DFT results

In the lab, BAs (F-43m) at ambient pressure shows a volume of 13.63 Å³/atom (diffraction).
Q: What does PET-OMat-S (machine-learned potential) give for c-boron arsenide (under 16 GPa pressure)?
A: The volume is 12.6 Å³/atom.

Task: estimate the r2SCAN meta-GGA result for Ac2Ba2CuGa3 (Pmm2).
Answer: volume 31.8 Å³/atom

Q: What does r2SCAN meta-GGA give for Zr3Co3Ge3H2 (P-62m)?
A: The volume is 12.8 Å³/atom.

Q: What does DFT (PBEsol) give for RuCuNb2 (P4/mmm)?
A: The volume is 15.1 Å³/atom.